Computed values

Calculations on bcc Ta (-0.5% biaxial strain parallel to (111)) with DFT-PBEsol yield a volume of 17.6 Å³/atom. Measurements on unstrained Ta (Im-3m) find a volume of 18.01 Å³/atom (diffraction). Calculations on AgCrF₅ in Immm, #71 (ferromagnetic) with DFT-r2SCAN (remark: doubtful: it includes the strain energy of another functional's geometry) yield a formation energy from the elements of -2.29 eV per atom. Calculations on the point defect Caᵢ in amorphous Al–Hf–O (25 at.% Al, 12.5 at.% Hf and 62.5 at.% O) with DFT-HSE06 (remark: this method failed its lab check; a learned potential made the glass; the carrier often lies away from the defect) yield a standard deviation over sites of the +2/+1 transition level above the valence band edge of 0.27 eV and a standard deviation over sites of the +1/0 transition level above the valence band edge of 0.29 eV. Calculations on amorphous Ge₀.₅Si₀.₁₁S₀.₃₉ with r2SCAN+rVV10 (remark: a learned potential made the glass; this method failed its lab check; its conductivities tend to be low) yield a κAF(100 K) of 0.212 W m-1 K-1, a κAF(150 K) of 0.237 W m-1 K-1, a κAF(200 K) of 0.249 W m-1 K-1, a κAF(250 K) of 0.255 W m-1 K-1, a κAF(400 K) of 0.263 W m-1 K-1 and a κAF(500 K) of 0.264 W m-1 K-1.